Calculated properties

K [Im-3m]
functional: rev-vdW-DF2
isotropic Young's modulus: 3.18 GPa
isotropic Poisson's ratio: 0.363
elastic constant C11: 4.2 GPa
elastic constant C12: 3.7 GPa
elastic constant C13: 3.7 GPa
measured: Young's modulus = 3.5 GPa (bcc, 83 K), Poisson's ratio = 0.35 (bcc, polycrystal, derived from measured elastic moduli), C11 = 4.16 GPa (6 K), C12 = 3.1 GPa (300 K)